First-principles data

[r²SCAN] Ca₂Ir₂Ga [Immm]: heat of formation = -0.6 eV/atom
[GGA-PBEsol] TlGeSbI₆ [P312]: heat of formation = -0.6 eV/atom
[GGA-PBEsol] Ti₂PtAl₃ [Cmmm]: heat of formation = -0.7 eV/atom
[r²SCAN] Ba₄GdSbO₈ [Cmmm]: heat of formation = -2.9 eV/atom
[HSE06+D3] GaTe [R3m]: heat of formation = -0.4 eV/atom [measured: GaTe (C2/m): formation enthalpy -78 kJ/mol (298 K, calorimetry)]
[r²SCAN] VMo₂O₈ [P-3m1] (remark: doubtful: it includes the strain energy of another functional's geometry): heat of formation = -2.2 eV/atom
[r2SCAN+rVV10] Pb₂SbAt [R-3m]: heat of formation = -0.3 eV/atom
[r2SCAN+U] CuScTi₁₀O₂₂ [C2/m]: heat of formation = -3.2 eV/atom
[LDA] ordered SnS₀.₂Se₀.₈ [I4/m] (remark: doubtful: it includes the strain energy of another functional's geometry): heat of formation = -0.4 eV/atom
[r²SCAN] Cr5Se8 [C2/m]: heat of formation = -0.8 eV/atom
[r²SCAN] SrCuScF₆ [P-1]: heat of formation = -3.5 eV/atom
[r2SCAN+rVV10] BaSr2CoSi2O8 [P-3m1]: heat of formation = -3.0 eV/atom
[BLYP] Cu2NiSn [Fm-3m]: heat of formation = 0.2 eV/atom [measured: Cu2NiSn (alloy, Fm-3m): formation enthalpy -56.39 kJ/mol (298 K, tin solution drop calorimetry)]
[HSE] KGaTe₂ [Fdd2]: heat of formation = -0.8 eV/atom
[r²SCAN] Sc₂GeSb [Cmcm]: heat of formation = -0.9 eV/atom
[PBEsol+D3(BJ)] ordered BiTeI₀.₇₅Cl₀.₂₅ [Cm] (remark: doubtful: it includes the strain energy of another functional's geometry): heat of formation = -0.5 eV/atom
[GGA-PBEsol] LiInC [F-43m]: heat of formation = 0.4 eV/atom
[r²SCAN] TiPd₉Al₂ [P4/mmm]: heat of formation = -0.6 eV/atom
[r2SCAN+rVV10] Cs₂CdPH [P2₁/m]: heat of formation = -0.4 eV/atom
[r2SCAN+rVV10] CrRhTe₄ [P2/m]: heat of formation = -0.4 eV/atom
[r²SCAN] VPtAl2 [P4/mmm]: heat of formation = -0.7 eV/atom
[r²SCAN] ScTiS₃ [R-3]: heat of formation = -1.9 eV/atom
[r2SCAN+rVV10] HfPtS₃Se [Cm] (remark: doubtful: it includes the strain energy of another functional's geometry): heat of formation = -1.2 eV/atom
[r2SCAN+rVV10] PbLuMn₂Te₈ [Amm2]: heat of formation = -0.5 eV/atom
[LDA] TiMoWAl [P4mm] (remark: doubtful: it includes the strain energy of another functional's geometry): heat of formation = -0.2 eV/atom
[r²SCAN] MoN2 [P63/mmc]: heat of formation = -0.4 eV/atom
[r²SCAN] MnRuRh₆ [P4/mmm]: heat of formation = -0.1 eV/atom
[GGA-PBEsol] BSi₂Sb [I-42d]: heat of formation = 0.1 eV/atom
[r2SCAN+U+rVV10] RbFe₂PdCl₈ [C2/m]: heat of formation = -1.1 eV/atom
[r2SCAN+rVV10] AlZr6N4 [Cmcm]: heat of formation = -1.6 eV/atom
[r²SCAN] SrZn₂N₂ [P-3m1]: heat of formation = -0.4 eV/atom
[PET-OMat-S (machine-learned potential)] TlGeP [P3m1]: heat of formation = 0.1 eV/atom